Calculated properties

Na3As-type Na₃Sb | PBEsol | lowest optical phonon at the zone centre (negative if imaginary) 46.49 cm⁻¹ | mean linear thermal expansion coefficient at 300 K 25.85 10⁻⁶/K | thermal expansion coefficient across the c axis at 300 K 30.66 10⁻⁶/K | thermal expansion coefficient along the c axis at 300 K 16.24 10⁻⁶/K | mean Grüneisen parameter at 300 K 1.152 | heat capacity at constant pressure at 300 K 99.28 J/(mol K)
iron pyrite (FeS₂), under an applied pressure of 20 GPa | PBEsol | lowest optical phonon at the zone centre (negative if imaginary) 242.0 cm⁻¹ | mean linear thermal expansion coefficient at 300 K 4.373 10⁻⁶/K | mean Grüneisen parameter at 300 K 1.323 | heat capacity at constant pressure at 300 K 56.85 J/(mol K) | entropy at 298.15 K 42.48 J/(mol K); vs expt.: FeS2 (Pa-3) at ambient pressure: linear thermal expansion coefficient = 9.25 10⁻⁶/K (283 to 338 K, precision X-ray powder diffraction), Grüneisen parameter = 1.47 (derived from expansion, compressibility and heat capacity); FeS2 (pyrite, Pa-3) at ambient pressure: heat capacity = 62.2 J/(mol K) (298.15 K), standard entropy = 53 J/(mol K) (298 K)
MgHgSeTe (R3m) | PBEsol | lowest optical phonon at the zone centre (negative if imaginary) 30.37 cm⁻¹ | mean linear thermal expansion coefficient at 300 K 3.925 10⁻⁶/K | mean Grüneisen parameter at 300 K 0.378 | heat capacity at constant pressure at 300 K 95.76 J/(mol K) | entropy at 298.15 K 174.28 J/(mol K)
antifluorite Li₂Te | PBEsol | lowest optical phonon at the zone centre (negative if imaginary) 260.7 cm⁻¹ | mean linear thermal expansion coefficient at 300 K 23.71 10⁻⁶/K | mean Grüneisen parameter at 300 K 1.174 | heat capacity at constant pressure at 300 K 68.82 J/(mol K) | entropy at 298.15 K 88.86 J/(mol K)
alpha-Mg₃Sb₂ | PET-OMAD-S (machine-learned potential) | lowest optical phonon at the zone centre (negative if imaginary) 75.54 cm⁻¹ | mean linear thermal expansion coefficient at 300 K 20.18 10⁻⁶/K | thermal expansion coefficient across the c axis at 300 K 15.64 10⁻⁶/K | thermal expansion coefficient along the c axis at 300 K 29.26 10⁻⁶/K | mean Grüneisen parameter at 300 K 1.752 | heat capacity at constant pressure at 300 K 122.20 J/(mol K); vs expt.: linear thermal expansion coefficient = 22.3 10⁻⁶/K (polycrystal, 300 to 773 K, dilatometry), linear thermal expansion coefficient = 18.8 10⁻⁶/K (trigonal, CaAl2Si2-type, in the basal plane, 299 to 770 K, multi-temperature synchrotron powder XRD), linear thermal expansion coefficient = 24.2 10⁻⁶/K (trigonal, CaAl2Si2-type, along c, 299 to 770 K, multi-temperature synchrotron powder XRD), heat capacity = 120 J/(mol K) (290 to 373 K, mean over 17-100 C)
NbAs (I41md) | PET-OMAD-S (machine-learned potential) | lowest optical phonon at the zone centre (negative if imaginary) 139.4 cm⁻¹ | mean linear thermal expansion coefficient at 300 K 7.626 10⁻⁶/K | mean Grüneisen parameter at 300 K 1.571 | heat capacity at constant pressure at 300 K 46.58 J/(mol K) | entropy at 298.15 K 57.28 J/(mol K); vs expt.: heat capacity = 46.08 J/(mol K) (Weyl semimetal phase, single crystal, 300 K, thermal relaxation calorimetry)
SrAuSb (P6₃/mmc) | PET-OMAD-S (machine-learned potential) | lowest optical phonon at the zone centre (negative if imaginary) 29.07 cm⁻¹ | mean linear thermal expansion coefficient at 300 K 11.81 10⁻⁶/K | thermal expansion coefficient across the c axis at 300 K 13.64 10⁻⁶/K | thermal expansion coefficient along the c axis at 300 K 8.142 10⁻⁶/K | mean Grüneisen parameter at 300 K 1.139 | heat capacity at constant pressure at 300 K 74.16 J/(mol K)
HgZn₂S₂Te (P3m1) | PBEsol | lowest optical phonon at the zone centre (negative if imaginary) 30.21 cm⁻¹ | mean linear thermal expansion coefficient at 300 K 6.163 10⁻⁶/K | mean Grüneisen parameter at 300 K 0.685 | heat capacity at constant pressure at 300 K 141.36 J/(mol K) | entropy at 298.15 K 231.72 J/(mol K)
PbF₂ (Fm-3m) | PBEsol | lowest optical phonon at the zone centre (negative if imaginary) 113.7 cm⁻¹ | mean linear thermal expansion coefficient at 300 K 25.80 10⁻⁶/K | mean Grüneisen parameter at 300 K 2.610 | heat capacity at constant pressure at 300 K 75.12 J/(mol K) | entropy at 298.15 K 110.64 J/(mol K); vs expt.: linear thermal expansion coefficient = 25.4 10⁻⁶/K (295 K, X-ray diffraction), Grüneisen parameter = 2.08 (fluorite, thermal expansion data), heat capacity = 74.28 J/(mol K) (fluorite, 300 K), standard entropy = 27.35 cal/(mol K) (β, 298 K)
La₂S₃ (P-3m1) | PBEsol | lowest optical phonon at the zone centre (negative if imaginary) 79.83 cm⁻¹ | mean linear thermal expansion coefficient at 300 K 11.27 10⁻⁶/K | mean Grüneisen parameter at 300 K 1.252 | heat capacity at constant pressure at 300 K 118.30 J/(mol K) | entropy at 298.15 K 173.15 J/(mol K); vs expt.: La2S3 (Ce2S3 type, I-43d): standard entropy = 39.43 cal/(mol K) (298 K); La2S3 (phase not stated): linear thermal expansion coefficient = 9.9 10⁻⁶/K (300 to 1350 K, dilatometry), heat capacity = 28.894 cal/(mol K) (298 K)
smithsonite (ZnCO3) (R-3c), at 10 GPa | PET-OMAD-S (machine-learned potential) | lowest optical phonon at the zone centre (negative if imaginary) 136.6 cm⁻¹ | mean linear thermal expansion coefficient at 300 K 5.910 10⁻⁶/K | mean Grüneisen parameter at 300 K 1.035 | heat capacity at constant pressure at 300 K 77.20 J/(mol K) | entropy at 298.15 K 74.35 J/(mol K); vs expt.: ZnCO3 (R-3c) at ambient pressure: heat capacity = 80.1 J/(mol K) (298.15 K); ZnCO3 (calcite type, R-3c) at ambient pressure: linear thermal expansion coefficient = 23.51 10⁻⁶/K (along c, 298 K); ZnCO3 (smithsonite, R-3c) at ambient pressure: standard entropy = 82.4 J/(mol K) (298 K)
alpha-B (R-3m) | PBEsol | lowest optical phonon at the zone centre (negative if imaginary) 489.1 cm⁻¹ | mean linear thermal expansion coefficient at 300 K 3.408 10⁻⁶/K | thermal expansion coefficient across the c axis at 300 K 3.643 10⁻⁶/K | thermal expansion coefficient along the c axis at 300 K 2.938 10⁻⁶/K | mean Grüneisen parameter at 300 K 0.881 | heat capacity at constant pressure at 300 K 10.95 J/(mol K); vs expt.: B (phase not stated): linear thermal expansion coefficient = 5 10⁻⁶/K (273 to 373 K); B (β, R-3m): Grüneisen parameter = 1 (high-temperature limit, thermal expansion data); B (β-rhombohedral, R-3m): heat capacity = 2.65 cal/(mol K) (298 K)